- orthorhombic Ge2 N2 O1 (space group Imm2), -1% biaxial strain in the (100) plane: DFT (PBEsol) atomic volume 13.6 Å^3/atom; vs measured: unstrained Ge2 N2 O1 (Cmc21): volume = 13.68 Å³/atom (diffraction)
- orthorhombic Ir5 Pd1 (space group Cmmm): r2SCAN meta-GGA ρ 20.53 g/cm³, mean nearest-neighbour distance 2.687 Å, lattice parameter a 3.855 Å, lattice constant b 11.62 Å, c-axis length 3.854 Å, average distance from the Pd site to its 12 nearest neighbors 2.748 Å